Simulation summary

Within MACE-MPA-0 (machine-learned potential), Re2Ir3Zn (P4/mmm) is found to have a GH of 155.9 GPa, an aggregate Young's modulus Y (VRH) of 394.4 GPa, a C11 of 600.9 GPa, a C12 of 122.4 GPa, a C13 of 191.6 GPa and a C33 of 352.6 GPa.
K2RuCl2F4 (C2/m) was studied in r²SCAN, where its energy separation to the next valence band of the same spin equals 0.01 eV.
Within r2SCAN+rVV10, C13H17Cl2NO (P2_1) is found to have an effective mass of holes at 2° to the a-axis of 6.4 m_e and a b-axis hole effective mass of 9.3 m_e.
Within r2SCAN+rVV10, In and Se on each other's sites in ε-InSe (charge: 0) (remark: ends as another defect, in which an exchanged atom lies far from the site that it was given) is found to have a formation energy of a pair of neighbouring anti-site defects of 4.48 eV.
Within PET-MAD-S 1.6 (machine-learned potential), Li2Al2Se3Te (C2) is found to have a min. optical phonon freq. at Γ (imag. as negative) of 69.48 cm^-1.
Within HSE06 + spin-orbit coupling, holes in SiO2 (Fd-3m) is found to have a 900 K Seebeck coefficient when doped to 1e+18 carriers per cubic centimeter of 843 μV/K, a 900 K Seebeck coefficient when doped to 1e+19 carriers per cubic centimeter of 645 μV/K, a 900 K Seebeck coefficient when doped to 1e+20 carriers per cubic centimeter of 447 μV/K and a 900 K Seebeck coefficient when doped to 1e+21 carriers per cubic centimeter of 248 μV/K.
Within r2SCAN+rVV10, R32 Ni3Se2(01-12) on Fm-3m ScB12(110) is found to have an interfacial work of separation of 2.02 J/m2, a minimum distance across the interface d_min of 1.93 Å and a contact potential difference (CPD) of 0.99 eV.
LuSc2AlN4 (R3m) was studied in PET-OMAD-S (machine-learned potential), where its ΔHf equals -1.73 eV atom⁻¹.
a Sr2TiPtO6(100) slab (I4/m) (t_film = 11.0 Å) was studied in r²SCAN, where its calculated band gap Eg equals 0.89 eV.
The (110) surface of Ta2NbWC4 (P4mm) (6.6 Å film) was studied in r²SCAN, where its DOS near EF (about ±0.2 eV) equals 0.384 states/eV per atom.
Within r2SCAN+rVV10 shifted to the HSE06 gap, C16H16N6 (P2_1/c) is found to have an index of refraction for b-polarized light (589 nm) of 1.97, a refractive index (589 nm, 26° from c) of 2.16 and a refractive index n at 33° from [100] (λ = 589 nm) of 2.24.
Within r²SCAN, PrTaO4 (P2_1/c) is found to have an electron DOS mass mde of 3.1 m_e, an effective density of states in the conduction band at 300 K of 1.4e+20 cm^-3, a ΔE to next CB of 0.00 eV, an effective hole mass of 4.2 m_e, a density-of-states mass md* for holes of 6.4 m_e and an effective density of states in the valence band at 300 K of 4.1e+20 cm^-3.
Ba2BiZnO6 (Fm-3m) was studied in r²SCAN, where its Vzz at the Ba nucleus equals 0.00 ×10²¹ V/m², its Vzz at the Bi nucleus equals 0.00 ×10²¹ V/m², its Vzz at the Zn nucleus equals 0.00 ×10²¹ V/m², its Vzz at the O nucleus equals 13.4 ×10²¹ V/m², its EFG asymmetry parameter η at the O site equals 0.00 and its magnitude of the O quadrupole coupling constant equals 8.31 MHz.
Rb3KSr2Pb2 (Pm) was studied in r²SCAN, where its average of the 2 shortest interatomic distances from the Sr site equals 3.319 Å.
NbWRu6Si4 (I4/mmm) (uniaxial [001] strain of -1%) was studied in GGA-PBEsol, where its DOS near EF (about ±0.4 eV) equals 0.481 states/eV per atom, its energy difference ΔE with respect to the unstrained lattice equals 1.229 meV atom⁻¹ and its uniaxial stress (tension positive) equals -3.433 GPa.
Within r²SCAN, Rb3Na(TeO3)2 (P-3m1) is found to have a first-neighbor distance r(Te–O) of 1.86 Å, a first-neighbor distance r(Na–O) of 2.49 Å and a first-neighbor distance r(Rb–O) of 2.90 Å.
Hf4In5Ga2 (P2/m) was studied in r²SCAN, where its gallium 4s occupation number per atom equals 1.0, its occupied Ga 4s band center relative to the Fermi level equals -7.44 eV, its gallium 4p occupation number per atom equals 2.2 and its occupied Ga 4p band center relative to the Fermi level equals -3.87 eV.
A (110) film of LaCN2F (about 13 Å thick (on the ordered crystal's own axes), with H for the outermost F) was studied in HSE, where its electron affinity (EA) equals 1.97 eV.
C4H9NO (P21/c) was studied in r2SCAN+rVV10, where its E_hull equals 53 meV atom⁻¹, its cohesive energy equals 4.32 eV atom⁻¹ and its calculated density equals 1.22 g/cm^3.
KInO2 (P6_3/mmc) ((11-20) biaxial strain, ε∥ = +2%, ε⊥ = 0) was studied in r²SCAN, where its energy difference ΔE with respect to the unstrained lattice equals 7.932 meV atom⁻¹ and its average in-plane stress (tensile positive) equals 4.177 GPa.
amorphous Se61Sb39 was studied in r2SCAN+rVV10 (remark: a learned potential made the glass), where its harmonic cV at 100 K equals 0.201 kJ/(kg K), its harmonic cV at 150 K equals 0.230 kJ/(kg K), its harmonic cV at 200 K equals 0.242 kJ/(kg K), its harmonic cV at 250 K equals 0.248 kJ/(kg K), its harmonic cV at 300 K equals 0.252 kJ/(kg K) and its harmonic cV at 400 K equals 0.256 kJ/(kg K).
Within r2SCAN+rVV10, TlPuSn2Br8 (P2/m) is found to have an effective density of states in the valence band at 300 K of 6.6e+20 cm^-3, an energy separation to the next valence band of the same spin of 0.00 eV and an energy separation between the spin-up and spin-down valence-band maxima of 0.47 eV.
Ag8GeS6 (Pna21) was studied in rev-vdW-DF2 (remark: it relaxed far from the starting structure), where its volume equals 19.9 Å³ per atom. Measurements on Ag8GeS6 (Pna21) find a volume of 19.99 Å³/atom (diffraction).
Within r²SCAN, CrMn6Al5 (Cmmm) is found to have a ΔHf of -0.26 eV atom⁻¹.